DFT results

## ScRe<sub>2</sub> on top of aluminum nitride (000-1)
r2SCAN with HSE06 band edges results
remark: this method failed its lab check
n-SBH: 1.18 eV
p-SBH: 4.42 eV

## CaPd<sub>5</sub>In<sub>2</sub> (Immm)
r²SCAN results
remark: elastically unstable
elastic modulus c<sub>11</sub>: 125 GPa
elastic modulus c<sub>12</sub>: 72.8 GPa
elastic modulus c<sub>13</sub>: 84.9 GPa
elastic modulus c<sub>22</sub>: 144 GPa
elastic modulus c<sub>23</sub>: 92.6 GPa
elastic modulus c<sub>33</sub>: 191 GPa

## Nb<sub>3</sub>W<sub>4</sub>Mo (P4/mmm)
PET-OMat-S (machine-learned potential) results
compression modulus: 239 GPa

## La<sub>2</sub>Pd<sub>2</sub>Zn<sub>3</sub> (C2/m)
r²SCAN results
bandwidth of hyperbolic dispersion: 0.00 eV
average interband contribution to Im(ε) in the 800–2500 nm range: 40

## Sn<sub>2</sub>BiAs (R-3m)
r2SCAN+rVV10 results
Drude plasma energy ħΩ_p: 8.52 eV
√⟨v_F²⟩: 12.7 ×10⁵ m/s
ρ·λ: 9.26 ×10⁻¹⁶ Ω m²
min. plasma freq.: 8.26 eV
largest principal plasma frequency: 8.64 eV
best-axis ρλ: 8.81 ×10⁻¹⁶ Ω m²

## YAlSe<sub>3</sub> (Cmc2<sub>1</sub>)
r2SCAN+rVV10 results
yttrium electric field gradient (V<sub>zz</sub>): 2.80 ×10²¹ V/m²
η<sub>Q</sub>(Y): 0.65
aluminum electric field gradient (V<sub>zz</sub>): 1.15 ×10²¹ V/m²
η<sub>Q</sub>(Al): 0.52
magnitude of e²qQ/h at the Al site: 4.09 MHz
highest pure quadrupole resonance frequency of aluminum: 1.17 MHz

## GeS (P6<sub>3</sub>mc)
r²SCAN results
total magnetic moment per atom: 0.00 μB per atom

## Mg<sub>2</sub>Mn<sub>3</sub>ScS<sub>8</sub> (C2/m), neutral vacant S site (VS), 4i, frac. coords. 0.24 0 0.22, μ_S at the S-rich limit
r²SCAN results
formation energy E<sub>f</sub>: 0.87 eV

## Nb<sub>4</sub>GeC<sub>2</sub>As (P-6m2)
r²SCAN results
L* value: 77
redness (a*): -1
CIELAB b* (+ yellow, − blue): 2
colour coordinate C* (CIELAB): 2

## TiZrSnC (P6<sub>3</sub>mc)
HSE results
electronic density of states near the Fermi level (within about 0.2 eV): 0.331 states/eV per atom

## CaYCo<sub>2</sub>N<sub>2</sub> (P-4m2)
r²SCAN results
density ρ: 5.19 g cm⁻³
ΔE vs. competing phases: 163 meV/atom
E<sub>coh</sub>: 5.05 eV per atom
electronic DOS g(E<sub>F</sub>): 0.29 per eV per atom

## AgAlS2 (P3m1), -2.4% biaxial strain in the (11-20) plane
PET-OMAD-S+D3(BJ) (machine-learned potential) results
atomic volume: 16.9 Å³/atom
lab value: unstrained AgAlS2 (P3m1): volume 18.14 Å³/atom (diffraction)